crystal; space group; experiment; functional; formation enthalpy [eV atom⁻¹]
C15 Mo₂Hf; -; formation enthalpy -19.2 kJ/mol (powder, high-temperature direct synthesis calorimetry); optB86b-vdW; -0.15
tetragonal LiRbS; P4/nmm, no. 129; -; r²SCAN; -1.39
Li2Al(CO3)(PO4); P21/m; -; r²SCAN; -2.43
tetragonal RhIn₂; I4/mcm, no. 140; -; SevenNet-0 (machine-learned potential); -0.39